U₂Ni₂In in P4/mbm / DFT-r2SCAN / density of states at the Fermi energy 0.89 per eV per atom
Li₃RuCl₈ in C222 / DFT-r2SCAN / mean Ru spin magnetic moment including the spin polarization it induces 3 Bohr magnetons
RbCu₂HfCl₈ in P1̄ / r2SCAN+rVV10 / energy separation to the next valence band of the same spin 0.28 eV
Na₄GaI₅ in C2/m / DFT-r2SCAN / directional harmonic mean hole mass ⟨1/mh*⟩⁻¹ 1.095 mₑ
CrO₂ in Pnma / DFT-HSE06 / mean atomic volume 10.4 Å³/atom [observed: CrO2 (P42/mnm): volume 9.50 Å³/atom (diffraction)]
Ca₆Ag₅Sn in Immm / DFT-r2SCAN / reflectance at 450 nm 46 % / reflectance at 550 nm 54 % / reflectance at 633 nm 64 % / reflectance at 650 nm 65 %
Au₄BiSb in Amm2 / DFT-r2SCAN / ⟨V_Bader⟩(Au) 23.4 Å3 / ⟨V_Bader⟩(Bi) 24.0 Å3 / ⟨V_Bader⟩(Sb) 20.9 Å3
CaMg₂S₃ in P3̄m1 / DFT-r2SCAN / mean atomic volume 19.4 Å³/atom
Cr₃SeBr₇ in P3m1 / r2SCAN+U+rVV10 / average Cr Bader charge 1.42 e / average Se Bader charge -0.63 e / average Br Bader charge -0.52 e
La₂HfO₅(110) slab in Pnma / DFT-r2SCAN / γ_surf 0.96 J/m²
RbAl(SeO₄)₂ in P3̄m1 / DFT-r2SCAN / E_above_hull 62 meV/atom / cohesive energy 4.12 eV/atom / crystallographic density Dx 3.46 g/cm^3
Ca₂InGa₂Si₃O₁₂F in P2₁/m / G0W0 with spin-orbit coupling / computed band gap 6.74 eV